DFT-HSE06 gives Sr4As4O5Se5 in C2 a calculated band gap of 2.57 eV.
rev-vdW-DF2 gives Ca2HgBr6 in C2/m a calculated band gap of 2.07 eV.
HSEsol predicts that CsAlI4 in Pnna has a calculated band gap of 4.33 eV.
DFT-PBE predicts that MoVN2 in P-6m2 (on the lattice of NbVN2) has a calculated band gap of 0.00 eV.
DFT-HSE06 predicts that rock-salt PbTe in Fm-3m has a calculated band gap of 1.08 eV. In the lab, it shows a band gap of 0.31 eV (cubic, 298 K).
r²SCANh predicts that NaLi2MgAlS4 in P21 has a calculated band gap of 4.98 eV.
DFT-r2SCAN gives the Cr3Si(110) surface in Fm-3m (8.0 Å slab) (remark: doubtful) a calculated band gap of 0.00 eV. Experiment gives bulk Cr3Si (A15, Pm-3n) a band gap of 0 eV (metallic, no gap).
DFT-HSE06 predicts that CuMnSI in I212121 has a calculated band gap of 2.71 eV.
DFT-HSE06 gives Li2Cu2SiS4 in Pnma a calculated band gap of 3.50 eV.
DFT-PBEsol gives cubic BaF2 (under an applied pressure of 5 GPa) a calculated band gap of 7.00 eV. In the lab, BaF2 (Fm-3m) at ambient pressure shows a band gap of 10.5 eV.
DFT-PBE gives inverse perovskite Ba3PbO in Pm-3m a calculated band gap of 0.00 eV.
DFT-r2SCAN gives Sc3Os3Cu2Be in Imma a calculated band gap of 0.00 eV.
DD-r²SCANH with spin-orbit coupling predicts that Pb3Se2Br2 in R-3m has a calculated band gap of 1.04 eV. In experiments on Pb3Se2Br2 (cubic), the band gap is 1.48 eV.
PBE+D3 gives the BGaAlP3(010) surface in Imm2 (3.6 Å slab) a calculated band gap of 1.26 eV.
PBE+D3(BJ) predicts that a sheet of Sb2Se3 in Pnma (2 layers) has a calculated band gap of 0.72 eV. Measurements on bulk Sb2Se3 (orthorhombic, Pnma) find a band gap of 1.2 eV.
r²SCAN+U predicts that FeIn2GaO6 in P-6m2 has a calculated band gap of 2.00 eV.
GW (G0W0@r²SCAN) predicts that Ruddlesden-Popper Ba2PbO4 in I4/mmm (start: r²SCAN) has a calculated band gap of 2.70 eV. Measurements on Ba2PbO4 (I4/mmm) find an optical gap of 1.45 eV (from a Tauc plot, at an unstated temperature, by diffuse reflectance, on a powder).
GW (G0W0@PBE) predicts that rock-salt BaSe in Fm-3m (ε_biax = -1% in the (001) plane) has a calculated band gap of 3.04 eV. In experiments on unstrained BaSe (Fm-3m), the band gap is 3.7 eV.
HSE06@PBE predicts that MgCdSe2 in P3m1 has a calculated band gap of 2.24 eV.
r²SCAN+rVV10 predicts that RbCa2InBr6 in Pmn21 has a calculated band gap of 3.74 eV.
DFT-r2SCAN predicts that RaBaSn2O6 in P-6m2 has a calculated band gap of 2.34 eV.
DFT-PBE gives FeSi-type CoSi (ε_biax = +1% in the (001) plane) a calculated band gap of 0.00 eV.
DFT-PBEsol predicts that HfSn3O8 in I-42m (in the HfZr3O8 lattice) has a calculated band gap of 1.86 eV.
DFT-HSE06 predicts that NaN5 in Pmn21 has a calculated band gap of 7.26 eV.